Calculated properties

Crystal, Space group, System, Theory, Result, lab value
BaMg3Te4, I-42m, -, r2SCAN+rVV10, net magnetization 0.0 Bohr magnetons per atom, -
Pt2CuAl, "I-4m2, No. 119", -, DFT (LDA), DOS within ~0.2 eV of EF 0.361 states/eV per atom, -
MgCd2SeTe2, "Cm, No. 8", +1.5% uniaxial deformation along [010], r2SCAN+D4, theoretical smallest valence-to-conduction band gap at the same k-point 1.613 eV, -
Lu4N2Se3, C2/m, -, DFT-HSE06, theoretical smallest direct gap 2.36 eV, -
Mg3P2, P-3m1, -, HSE06@PBE, theoretical smallest valence-to-conduction band gap at the same k-point 2.606 eV, Mg3P2 (Ia-3): band gap 1.6 eV (approximate value)
YGaN2, P-4m2, -, PET-MAD-S 1.6 (machine-learned potential), "single-crystal elastic constant C44 48.20 GPa; polycrystalline Poisson's ratio ν (Hill average) 0.361; speed of sound (longitudinal, polycrystalline) 6.083 km/s; polycrystalline transverse sound velocity 2.835 km/s; Debye temperature (elastic) 389.2 K", -
Ba2ZnWO6, Fm-3m, at 2 GPa, PET-OMat-S (machine-learned potential), mean phonon thermal conductivity κph at a temperature of 300 K 3.913 W/mK; orientation-averaged phonon thermal conductivity at 300 K for isotopically pure material 3.942 W/mK, -
LuHf2B6, "R-3m, No. 166", -, DFT-PBEsol, DOS within ~0.4 eV of EF 0.160 states/eV per atom; polycrystalline shear modulus in the Voigt-Reuss-Hill approximation 239.1 GPa; Hill-averaged Young's modulus 538.2 GPa; highest Γ-point phonon frequency of the simulation cell 815.0 1/cm; excess enthalpy over a mechanical mixture of P6/mmm LuB2 and P6/mmm HfB2 -10.58 meV per atom; polycrystalline Poisson's ratio ν (Hill average) 0.126, -
ThSe2, "Pnma, No. 62", -, DFT-HSE06, theoretical band-gap energy 1.1 eV, -
(H3O)2Sr(SO4)2, P-3, -, r2SCAN+rVV10, crystallographic density Dx 2.81 g cm⁻³; E_hull (compound itself excluded from the hull) 6 meV per atom; E_coh per atom 4.25 eV atom⁻¹, -
Mg2PtGa, "Fm-3m, No. 225", -, DFT-r2SCAN, solar absorptance αs (flat surface) 17 %; −ε1/ε2 at 800 nm 1.50; reflectance R at λ = 800 nm 86 %; light transmittance τv of a layer of thickness 10 nm under daylight illumination 28 %; absolute reflectance anisotropy between polarizations at 800 nm 0 points, -
W2Ni3Os3, "Pmn2_1, No. 31", -, DFT-PBE, crystallographic density Dx 17.24 g cm⁻³; E_hull (compound itself excluded from the hull) 16 meV per atom; E_coh per atom 7.11 eV atom⁻¹; density of states at the Fermi level 0.66 per eV per atom, -
Ruddlesden-Popper Ba2SnO4, I4/mmm, +1.6% uniaxial strain along [001], PET-OMat-S (machine-learned potential), mean atomic volume 17 Å³ per atom, unstrained Ba2SnO4 (I4/mmm): volume 16.17 Å³/atom (diffraction)
LaRh3B2, "P6/mmm, No. 191", -, DFT-r2SCAN, formation energy -0.7 eV atom⁻¹, -
Pb2Hg2SSe3, "Pm, No. 6", -, PET-OMat-S (machine-learned potential), frequency of the lowest Γ-point optical mode (negative values denote imaginary frequencies) 25.80 1/cm, -
Na3MgNbO5, "C2, No. 5", -, DFT-HSE06, theoretical band-gap energy 5.3 eV, -